First-principles data

According to r²SCAN+rVV10, rubidium calcium trichloride in I4/mcm has a VB1–VB2 splitting of 0.00 eV.

At the r2SCAN meta-GGA level, WRh2Zn in P4/mmm shows a formation energy per atom of -0.3 eV atom⁻¹.

According to r2SCAN meta-GGA, a self-trapped electron in SrCuSbOSe2 in P21/m (remark: no self-trapped carrier was found) has a self-trapping energy EST of 0.00 eV.

According to r2SCAN meta-GGA, Zn3P2 in Ia-3 has a dNN(Zn–P) of 2.35 Å.

According to r2SCAN meta-GGA, Hf5NbPd2 in I4/mmm has a density of 12.82 g/cm³, an average nearest-neighbour interatomic distance of 2.898 Å, an a of 4.616 Å, a cell parameter along the c axis of 14.56 Å, a mean interatomic distance between niobium and its 14 nearest neighbouring atoms of 3.173 Å and a mean interatomic distance between hafnium and its 14 nearest neighbouring atoms of 3.140 Å.

At the HSE06 + SOC level, hole transport in Zn3Te2Se in Cc shows a thermopower S with 1e+18 carriers/cm³ at 600 K of 564 μV/K, a thermopower S with 1e+19 carriers/cm³ at 600 K of 368 μV/K, a thermopower S with 1e+20 carriers/cm³ at 600 K of 186 μV/K and a thermopower S with 1e+21 carriers/cm³ at 600 K of 62 μV/K.

At the revTPSS level, antifluorite dimagnesium silicide shows a computed smallest valence-to-conduction band separation at the same k-point of 1.99 eV. Experimentally, it has a smallest direct gap of 2.17 eV (roughly, at 77 K, by reflectivity).

At the r2SCAN meta-GGA level, ScCrAs2 in R-3m shows a ħω_p (intraband, unscreened) of 2.81 eV, a lowest plasmon energy of 18.33 eV, an opaque-surface solar absorptance α_sol of 55 %, a luminous transmittance T_lum for a 10 nm thin film of 27 %, a spectral extent of optical hyperbolicity of 0.00 eV and a ⟨ε2^inter⟩ (800–2500 nm) of 17.

According to r2SCAN meta-GGA, Ti4PTe5 in C2/m has a Vzz(P) of -1.67 ×10²¹ V/m² and a ηQ(P) of 0.23.

At the r2SCAN meta-GGA level, a (101) slab of Cd2Ge2AsP3 in C2 shows a surface formation energy of 0.7 J m-2.

At the r2SCAN meta-GGA level, a (010) slab of magnesium orthovanadate in Cmce (top layer a half layer of MgO2, then VO2) shows a Mg surface-atom displacement along the outward normal, referenced to the slab center of -0.94 Å.

At the r2SCAN meta-GGA level, YbAuIn2 in Cmcm shows a worst-axis resistivity scaling figure of merit ρ0 × λ of 31.1 ×10⁻¹⁶ Ω m².

According to HSE06 hybrid DFT, the (Ca_Zr–F_O) defect complex in monoclinic zirconium oxide in P2_1/c (remark: the host may rearrange around Ca_Zr–F_O(+1); shallow levels aren't counted) has a highest stable charge state of 1 e.

At the PET-OMat-S (machine-learned potential) level, KRbLi2Te2 in P4mm shows a θD from the mean sound velocity of 186.0 K.

According to HSE06 hybrid DFT, a statistically disordered mixed crystal of Zn0.371Hg0.629Se in F-43m has a computed VBM–CBM gap of 0.7 eV.

At the r2SCAN meta-GGA level, Pa2NpO7 in R-3m shows a dNN(Pa–O) of 2.09 Å and a dNN(Np–O) of 2.30 Å.